DFT results

- monoclinic Ba3Si4P6 in P2_1/m, evaluated at temperature T = 600 K: DFT-r2SCAN lattice thermal conductivity κL 0.68 W/(m·K), lattice thermal conductivity κ_pure of isotopically pure material 0.68 W/(m·K), κph with boundary scattering for 100 nm grains 0.59 W/(m·K), lattice heat diffusivity 0.41 mm²/s, ρc_v 1.64 MJ/(m³ K), anharmonic linewidth/frequency (heat-capacity-weighted, %) 7.9
- amorphous Hf41La37Sc22 oxide: r2SCAN+rVV10 (remark: a learned potential made the glass) minimum thermal conductivity at 300 K (Cahill-Pohl model) 0.84 W/(m·K), glass-limit thermal conductivity from Cahill's formula for T ≫ ΘD 0.93 W/(m·K), longitudinal sound velocity 4.86 km s⁻¹, transverse elastic wave velocity 2.44 km s⁻¹
- CrB-type WB, B 1s: DFT-HSE06 Fermi-level-referenced binding energy (BE) 189.00 eV
- Ti4TaN4 in I4/m: DFT-r2SCAN (remark: with spin-orbit coupling) formation energy with respect to competing phases 42 meV/atom
- trigonal NiPd3Cu2 in P-3m1, u: 5.0, j: 0.1, double counting: fixed, bands: pbesol, kelvin: 600: PBEsol+DMFT at 600 K with U = 5 eV, J = 0.1 eV and a fixed double counting magnetic-ion share of the DMFT DOS at the gap edge where that share is smaller (0 if gapless or if a wide band sets the gap) 0.00 %
- orthorhombic NiAs2 in Pbca, (010) surface plane, non-spin-polarized: DFT-r2SCAN specific surface energy 0.9 J m-2
- orthorhombic V3Ru3Ir2 in Pmmm: DFT-r2SCAN plasma energy 4.73 eV, RMS Fermi velocity 3.63 ×10⁵ m/s, ρλ 9.02 ×10⁻¹⁶ Ω m², minimum plasma frequency 4.45 eV, maximum plasma frequency 5.11 eV, ρ0λ along the best axis 8.32 ×10⁻¹⁶ Ω m²
- triclinic MgV4O10 in P-1: r2SCAN+U net magnetic moment μ 0.0 μB per atom
- monoclinic Tl2Te2O5 in P2_1/c: r2SCAN+rVV10 calculated monolayer bandgap Eg 3.62 eV, calculated SOC-included band gap Eg of the monolayer 3.48 eV
- monoclinic Sc5Ga5Al2 in C2/m: DFT-r2SCAN electric field gradient Vzz at Al 2.35 ×10²¹ V/m², aluminum electric field gradient (EFG) asymmetry parameter 0.11, Al quadrupolar coupling magnitude 8.32 MHz, highest-frequency Al NQR line 2.49 MHz
- CrPd4, (001) film, about 8 Å thick: PBEsol+DMFT (remark: not the ground state) largest screened d-shell local moment in the paramagnetic phase 4.426 μ_B, highest instantaneous on-site magnetic moment of the d electrons 4.501 μ_B
- monoclinic Cs2Cd2Po2S in C2/m: r2SCAN+rVV10 formation energy -0.9 eV per atom
- BaAl4Sb2O12 in I4/m: DFT-r2SCAN antimony 5p occupation number per atom 1.1, barycentre of the filled part of the Sb 5p band referenced to the valence band edge Ev -4.58 eV, oxygen 2p occupation number per atom 5.1, barycentre of the filled part of the O 2p band referenced to the valence band edge Ev -2.49 eV
- anorpiment (As2S3) in P-1: r2SCAN+rVV10 shifted to the HSE06 gap direct absorption edge (α = 1 μm⁻¹) 2.93 eV, calculated onset–gap separation (E_onset − E_gap) 0.29 eV, direct absorption edge (α = 10 μm⁻¹) 3.27 eV, direct-transition absorption coefficient α(589 nm) 0.00 per μm, ideal solar cell efficiency for a 0.5 μm thick absorber with direct absorption only 4.8 %
- single-layer WSi2N4 supported on Ag(100): r2SCAN+rVV10 unrelaxed work of separation W_sep 0.430 J m-2, out-of-plane spacing between the 2D layer and the electrode 3.10 Å, WF of the contact 4.29 eV, vacuum level with the sheet relative to that without it -0.786 eV
- PtAu2Bi4 in Cmmm: r2SCAN+rVV10 shortest Au–Au bond length 2.76 Å, dNN(Au–Bi) 2.88 Å, dNN(Pt–Bi) 2.92 Å
- monoclinic Ca2MgZn2 in C2/c: DFT-r2SCAN zinc 3d occupation number per atom 10, DOS-weighted average of E − EF over occupied Zn 3d states -7.30 eV
- monoclinic Na2PdF4 in P2_1/c, (11-1) surface plane, outermost layer F, subsurface F and F, from the bulk band edges: DFT-HSE06 surface ionization potential (IP) 7.0 eV
- orthorhombic Cs2KYAs2 in Ibam: r2SCAN+rVV10 splitting of the top two valence bands 0.14 eV
- hexagonal TbPt2Sn in P6_3/mmc, (10-13) surface plane, outermost layer a half layer of Sn, subsurface TbPt2: DFT-r2SCAN specific surface energy 1.3 J m-2
- monoclinic ZnMnO(PO4) in C2/c: r2SCAN+U shifted to the HSE06 gap refractive index for 589 nm light polarised parallel to the b-axis 1.83, refractive index at 589 nm nearly normal to the bc plane 1.87, refractive index n for 589 nm light polarised at 3° to the c axis 2.03
- hexagonal Ca2TeSe in P6_3/mmc: r2SCAN+rVV10 formation energy -2.1 eV per atom
- rhombohedral BeCdSSe in R3m: DFT-PBEsol (remark: doubtful) average high-frequency dielectric constant 6.774, average lattice thermal conductivity at 300 K 5.080 W/(m·K), in-plane (⊥ c) lattice thermal conductivity at 300 K 4.735 W/(m·K), average κL at 300 K (isotopically pure) 5.197 W/(m·K), long-wavelength refractive index n∞ averaged over polarisation directions 2.603
- body-centered tetragonal In: rVV10 rigidity modulus μ of the isotropic aggregate 2.52 GPa, isotropic Young's modulus 7.37 GPa, isotropic Poisson's ratio 0.464 [measured: shear modulus = 3.68 GPa (A6), Young's modulus = 10.8 GPa (face-centred tetragonal), Poisson's ratio = 0.45 (polycrystal, ultrasonic pulse-echo)]